Simulation summary

## rhombohedral bismuth selenide
SCAN results
volume: 30 Å³ per atom
lab value: volume = 28.38 Å³/atom (diffraction)

## Sr2Mn(PO4)(P2O7) (P21/c)
r2SCAN+U results
mean Bader basin volume (Sr): 17.1 Å³
mean Bader basin volume (Mn): 8.1 Å³
mean Bader basin volume (P): 2.8 Å³
mean Bader basin volume (O): 15.0 Å³

## Ca2ScAlSe5 (Cmc21)
r²SCAN results
elastic constant (C11): 111 GPa
elastic constant (C12): 26.0 GPa
elastic constant (C13): 20.9 GPa
elastic constant (C22): 74.2 GPa
elastic constant (C23): 39.3 GPa
elastic constant (C33): 55.6 GPa

## orthoferrite EuFeO3 (Pnma)
r2SCAN+U results
volume: 12 Å³ per atom
lab value: volume = 11.57 Å³/atom (diffraction)

## zinc silicate phase II, zinc-site vacancy (V_Zn)
r2SCAN with HSE06 band edges results
remark: further charges may be stable
unpaired electrons (charge -1): 1
unpaired electrons (charge -2): 0.00

## amorphous N40Si36W24
r²SCAN results
remark: a learned potential made the glass; the alloy has partly unmixed; this method failed its lab check
total thermal conductivity (100 K): 0.466 W/(m K)
total thermal conductivity (150 K): 0.646 W/(m K)
total thermal conductivity (200 K): 0.797 W/(m K)
total thermal conductivity (250 K): 0.934 W/(m K)
total thermal conductivity (400 K): 1.33 W/(m K)
total thermal conductivity (500 K): 1.60 W/(m K)

## Ba4Ge3S9Cl2 (P63)
r2SCAN+rVV10 results
bulk modulus: 29 GPa

## BiLa4TeSe2 (P2/m)
r2SCAN+rVV10 results
band centre from the Fermi level (filled shells, Bi 6p): -2.26 eV
electrons per atom (filled shells, Te 5s): 1.6
band centre from the Fermi level (filled shells, Te 5s): -12.07 eV
electrons per atom (filled shells, Te 5p): 4.4
band centre from the Fermi level (filled shells, Te 5p): -3.78 eV
electrons per atom (filled shells, Se 4p): 4.4

## NbRb7As4 (Pmn2_1)
r2SCAN+rVV10 results
energy above hull: 0.0 meV/atom
cohesive energy: 2.67 eV/atom
density: 3.87 g/cm³

## CsTlO2 (P63/mmc)
r2SCAN, averaged at 300 K, over all directions results
mean hole mass: 2.10 mₑ

## Cd2GeSe4 (I-42m), (001) biaxial strain, ε = +0.8%
MACE-MPA-0 (machine-learned potential) results
energy relative to the unstrained cell: 0.262 meV/atom
mean in-plane stress, positive in tension: 0.172 GPa

## Ag2ZnMgCs2Se4 (C222)
N12 results
volume: 30 Å³ per atom

## C8H6ClNO2 (P2_12_12_1)
r2SCAN+rVV10 results
field gradient Vzz (N): -6.19 ×10²¹ V/m²
field gradient's asymmetry (N): 0.43
quadrupole coupling size (N): 3.06 MHz
highest NQR line (N): 2.62 MHz
field gradient Vzz (Cl): 35.1 ×10²¹ V/m²
field gradient's asymmetry (Cl): 0.12

## InBa2SbAs (P2_1/m)
r2SCAN+rVV10 results
band centre from the Fermi level (filled shells, Sb 5s): -8.91 eV
electrons per atom (filled shells, Sb 5p): 4.2
band centre from the Fermi level (filled shells, Sb 5p): -1.91 eV
electrons per atom (filled shells, As 4s): 1.7
band centre from the Fermi level (filled shells, As 4s): -9.89 eV
electrons per atom (filled shells, As 4p): 4.6

## InSb2Se (C2/m)
rev-vdW-DF2 results
density: 6.18 g/cm³
energy above competing phases: 62 meV/atom
states at Fermi level: 0.22 per eV per atom

## Hg3ZnSe2Te2 (Cmm2)
GGA-PBEsol results
remark: without LO-TO splitting
highest zone-center phonon frequency: 192 cm⁻¹

## CaBeSiO4 (Cm)
r²SCAN results
nearest neighbours (Be–O): 1.59 Å
nearest neighbours (Si–O): 1.62 Å
nearest neighbours (Ca–O): 2.25 Å

## Ir6MnTi5 (Immm)
r²SCAN results
field gradient Vzz (Mn): -0.56 ×10²¹ V/m²
field gradient's asymmetry (Mn): 0.28
quadrupole coupling size (Mn): 4.48 MHz
highest NQR line (Mn): 1.32 MHz

## CuBaSb (P6_3/mmc), conduction electrons
HSE06 with spin–orbit coupling results
Seebeck coefficient at 900 K (doping 1e+18 per cm³): 12 μV/K
Seebeck coefficient at 900 K (doping 1e+19 per cm³): -5 μV/K
Seebeck coefficient at 900 K (doping 1e+20 per cm³): -134 μV/K
Seebeck coefficient at 900 K (doping 1e+21 per cm³): -132 μV/K

## RhMg2Si (P6_3/mmc)
r²SCAN results
formation energy: -0.6 eV per atom

## CaGeN2 (Pna2_1)
r²SCAN results
switching barrier upper bound: 185 meV/atom
polar well depth upper bound: 185 meV/atom
non-polar reference's energy above the crystal: 185 meV/atom

## CuScS2 (Pnma)
r²SCAN results
calculated least direct gap: 1.62 eV
lab value: CuScS2 (P3m1): smallest direct gap = 2.3 eV (optical absorption)

## Rb2Mg3NbF12 (R-3m)
r²SCAN results
nearest neighbours (Mg–F): 1.93 Å
nearest neighbours (Nb–F): 1.98 Å
nearest neighbours (Rb–F): 2.98 Å

## TlCs2AsBr6 (Fm-3m)
HSE results
calculated least direct gap: 1.28 eV
calculated band gap with spin-orbit coupling: 0.78 eV
calculated least direct gap with spin-orbit coupling: 0.78 eV

## CoTmSi (Pnma)
r²SCAN results
formation energy: -0.7 eV per atom

## magnesium sulfide (P6_3mc)
MACE-MPA-0 (machine-learned potential) results
volume: 23 Å³ per atom
lab value: MgS (Fm-3m): volume = 17.61 Å³/atom (diffraction)

## RhRuCaC2(100) (I-4m2), 3.7-Å-thick slab
r²SCAN results
mean distance to the nearest neighbour: 2.021 Å
distance between the film's outermost nuclei: 2.357 Å
shortest distance between two atoms: 1.872 Å

## O0.6Y0.4 glass
r2SCAN+rVV10 results
remark: a learned potential made the glass
density: 5.06 g/cm³

## Ga3In3Se4Te2 (Cm), two-dimensional (2D) nanosheet, layer number N = 1
r2SCAN+D3(BJ) results
formation energy: -0.5 eV per atom

## C12H17ClN3O6 (Fdd2)
r2SCAN+rVV10 results
electrons per atom (filled shells, C 2p): 2.7
band centre from the valence band top (filled shells, C 2p): -5.85 eV
electrons per atom (filled shells, H 1s): 0.6
band centre from the valence band top (filled shells, H 1s): -5.93 eV
electrons per atom (filled shells, O 2p): 4.6
band centre from the valence band top (filled shells, O 2p): -4.41 eV

## AlTaZr2C2 (P6_3/mmc)
r²SCAN results
density: 7.64 g/cm³
energy above competing phases: 41 meV/atom
cohesive energy: 7.15 eV/atom
states at Fermi level: 0.39 per eV per atom

## RuTmGe (Pnma)
r²SCAN results
reflectance (450 nm): 45 %
reflectance (550 nm): 47 %
reflectance (633 nm): 49 %
reflectance (650 nm): 51 %